Calculated properties

Calculations on Ti3RhN (titanium rhodium nitride) (space group #63) with r2SCAN yield a plasma frequency of 2.61 eV, a rms Fermi velocity of 3.04 ×10⁵ m/s, a resistivity times mean free path of 23.1 ×10⁻¹⁶ Ω m², a lowest plasma frequency of 1.98 eV, a highest plasma frequency of 2.97 eV and a resistivity times mean free path along best axis of 18.2 ×10⁻¹⁶ Ω m². With PET-MAD-S 1.6 (machine-learned potential), we obtain for IrGa2 (space group P-62m) a volume of 14.7 Å³/atom. As measured, IrGa2 (Cmcm) has a volume of 15.32 Å³/atom (diffraction). With r2SCAN, we obtain for TaNb3N (tantalum niobium nitride) (space group #10) an interband ε2 (0.5 eV) of 76, an interband ε2 (0.75 eV) of 49, an interband ε2 (1 eV) of 36, an interband ε2 (1.25 eV) of 37, an interband ε2 (1.5 eV) of 36 and an interband ε2 (2 eV) of 24. Calculations on Y3RhSi3 (yttrium rhodium silicide) (space group #12) with r2SCAN yield an electrons per atom (filled shells, Y 4d) of 2.1, a band centre from the Fermi level (filled shells, Y 4d) of -2.20 eV, an electrons per atom (filled shells, Rh 4d) of 8.4, a band centre from the Fermi level (filled shells, Rh 4d) of -3.01 eV, an electrons per atom (filled shells, Si 3p) of 2.9 and a band centre from the Fermi level (filled shells, Si 3p) of -2.93 eV. With HSE06, we obtain for the (110) facet of Cu2InAlS4 (copper indium aluminum sulfide) (space group #82) (S-terminated, with CuAl beneath, from the bulk band edges) a surface electron affinity of 4.15 eV. Calculations on a Cs vacancy in CsAgO (cesium silver oxide) (space group #139) (in the growth that favours it most) with r2SCAN+rVV10 with HSE06 band edges (remark: further charges may be stable) yield a formation energy with Fermi level at valence band top (charge 0) of 2.20 eV and a formation energy with Fermi level at valence band top (charge -1) of 2.83 eV. Calculations on BaMn2TiSi2O10 (space group #11) with r2SCAN+U yield a mean Bader charge (Ba) of 1.69 e, a mean Bader charge (Mn) of 1.82 e, a mean Bader charge (Ti) of 2.35 e, a mean Bader charge (Si) of 3.33 e and a mean Bader charge (O) of -1.43 e. With HSE06, we obtain for ZnSeO3 (space group C2/m) a calculated band gap of 4.48 eV.